DFT results

Formula; Symmetry; Case; experimental value; Functional; Remark; Polycrystalline transverse sound velocity [km s⁻¹]; Elastic Debye temperature θ_D [K]
Rh2CdAu3Zn6; I4mm, #107; -; -; PET-OMat-S (machine-learned potential); -; 1.626; 217.8
CsKZnSn; Ama2; -; -; GGA-PBEsol; -; 1.195; 118.1
TiNb5Ni9; Cm, #8; -; -; PET-OMat-S (machine-learned potential); -; 2.353; 331.5
SrFeGe; P4/nmm, #129; -; -; GGA-PBEsol; not the ground state; 1.995; 232.7
Nb2Rh2AsP; P21/m, #11; -; -; r²SCAN; -; 2.969; 403.9
Ti3TaNb2W3Al3; Imm2, #44; -; -; SevenNet-0 (machine-learned potential); -; 1.277; 170.1
CaAsP2; P-1; -; -; GGA-PBEsol; doubtful: it relaxed to a cell whose proportions differ from the given one's by over 8%; 2.962; 356.5
Ag8InSn3; Imm2, #44; -; -; SevenNet-0 (machine-learned potential); -; 0.978; 121.5
V2WSi5Ge; C2; -; -; MACE-MPA-0 (machine-learned potential); -; 4.725; 659.0
CdZn2HgSe3Te; Cc, #9; -; -; PET-OMat-S (machine-learned potential); -; 1.779; 194.4
HgZn2Te3; Cm, #8; Cm site ordering; -; Stillinger-Weber (force field); -; 1.700; 182.8
In3YSb2Se6; Cm, #8; -; -; GGA-PBEsol; -; 1.687; 186.1
Li2CdSiSe2STe; Cm, #8; -; -; GGA-PBEsol; -; 1.898; 220.1
TiCo3Ni5; Imm2, #44; -; -; SevenNet-0 (machine-learned potential); -; 2.791; 417.6
NbWRu6Si4; I4/mmm, #139; -; -; SevenNet-l3i5 (machine-learned potential); -; 2.430; 340.2
Ta3NbRh4In2; Amm2, #38; -; -; PET-OMat-S (machine-learned potential); -; 1.807; 235.0
Sn4PbSeTe4; Cm; -; Pb0.2Sn0.8Se0.2Te0.8 (alloy, Fm-3m): Debye temperature = 190.5 K (from elastic constants, from measured sound speeds); PET-OMat-S (machine-learned potential); -; 1.475; 153.1
InGa2Al2As5; I-4m2, #119; -; -; GGA-PBEsol; -; 2.803; 322.6
CaMgSi2Ge; Pm, #6; -; -; PET-OMAD-S (machine-learned potential); -; 2.377; 280.4
BaSrAg2Sb2Se6; Pm, #6; -; -; GGA-PBEsol; -; 1.837; 204.7
MgHg2S3; Cm; -; -; PET-OMat-S (machine-learned potential); -; 1.768; 200.8
hcp scandium; -; -; transverse speed of sound = 3.07 km/s, Debye temperature = 360 K (calorimetric, low-temperature limit); r²SCAN; -; 3.056; 347.3
NaLiSe; Cmme, #67; -; -; GGA-PBEsol; -; 1.830; 207.3
PbZn2HgSe2Te2; Cm, #8; -; -; LDA; -; 1.292; 142.6
V3Rh2Pt3; Pm; -; -; MACE-MPA-0 (machine-learned potential); -; 2.573; 353.6
Al2PAs; P21/m, #11; -; -; GGA-PBEsol; -; 3.586; 421.7
Ca6AlPbO2; Fm-3m; -; -; LDA; -; 3.072; 365.2
RbKAu2SeS; Amm2; -; -; GGA-PBEsol; -; 1.068; 114.8
Y2VPt3; R-3m, #166; -; -; GGA-PBEsol; -; 2.399; 304.7
NaLi3Be2Te4; Cm, #8; -; -; GGA-PBEsol; -; 1.675; 198.1
Pt3Sn2Pb; R32; -; -; MACE-MPA-0 (machine-learned potential); -; 1.602; 192.9
Sr2Ni4Mg3Zn3; Cmmm, #65; -; -; HSE; -; 2.469; 309.5